Calculated properties

Compound; Space group; System; experiment; Theory; Remark; Result
tetragonal Pd₃Pt₁₂Ru; P4/mmm; Ga-on-Pt substitution (site 3 of 5), 1 out of 24; -; PBEsol; -; electronic DOS in a window of about ±0.4 eV centered on the Fermi energy 1.365 states/eV per atom
hexagonal Ti₄C₂PSe; P-6m2; neutral missing C atom, supercell size: 32 atoms; -; HSE12; -; electronic DOS in a window of about ±0.4 eV centered on the Fermi energy 0.276 states/eV per atom
Y3Ir2Pd; Cmmm; neutral Pd-on-Y antisite (8-fold site), 24-atom cell; -; PBEsol; -; electronic DOS in a window of about ±0.4 eV centered on the Fermi energy 0.467 states/eV per atom
monoclinic SnV₂WS₈; P2/m; -; -; BEEF-vdW; doubtful: it relaxed to a cell whose proportions differ from the given one's by over 8%; "electronic DOS in a window of about ±0.4 eV centered on the Fermi energy 0.631 states/eV per atom; spin polarisation near the Fermi level 39.13 %; largest atomic spin magnetic moment 1.291 Bohr magnetons"
monoclinic CrNb₄ZrC₆; P2/m; -; -; r2SCAN; not the ground state; "electronic DOS in a window of about ±0.4 eV centered on the Fermi energy 0.317 states/eV per atom; spin polarisation near the Fermi level 12.18 %; largest atomic spin magnetic moment 2.430 Bohr magnetons"
Fe2AlB2; Cmmm; spins parallel; Fe2AlB2 (Cmmm): ordered moment 1.3 μB (for Fe, at 8 K, by neutron diffraction, on a powder); PBEsol; -; "electronic DOS in a window of about ±0.4 eV centered on the Fermi energy 0.493 states/eV per atom; spin polarisation near the Fermi level -6.97 %; largest atomic spin magnetic moment 1.206 Bohr magnetons"
hexagonal TiHf₅S₆; P-62m; -; -; mBEEF; -; "electronic DOS in a window of about ±0.4 eV centered on the Fermi energy 0.128 states/eV per atom; mixing enthalpy with respect to P-6m2 TiS and P-6m2 HfS 2.813 meV/atom"
tetragonal Ga₄NiRh₃Ca₂; P-4m2; neutral antisite Ga on the Rh sublattice (4-fold site), supercell size: 30 atoms; -; r2SCAN+SOC; -; electronic DOS in a window of about ±0.4 eV centered on the Fermi energy 0.455 states/eV per atom
h-iron(II,III) oxide; Cmcm; external pressure of 10 GPa; Fe3O4 (Fd-3m) at ambient pressure: ordered moment 3.82 μB (for Fe, A site, polarized neutron diffraction); PBEsol; not the ground state; "electronic DOS in a window of about ±0.4 eV centered on the Fermi energy 0.888 states/eV per atom; spin polarisation near the Fermi level -51.00 %; largest atomic spin magnetic moment 3.228 Bohr magnetons"
tetragonal Ni₂UGe₂; I4/mmm; under biaxial strain of +3% in the (100) plane, other dimensions fixed; -; LDA; -; "electronic DOS in a window of about ±0.4 eV centered on the Fermi energy 1.851 states/eV per atom; largest atomic spin magnetic moment 1.889 Bohr magnetons"
tetragonal Al₃TiHf₁₂; P4/mmm; neutral Ar interstitial, supercell size: 32 atoms; -; TM; -; electronic DOS in a window of about ±0.4 eV centered on the Fermi energy 0.950 states/eV per atom
Ti3Ir2Si3; Cmcm; -; -; vdW-DF-cx; -; electronic DOS in a window of about ±0.4 eV centered on the Fermi energy 0.661 states/eV per atom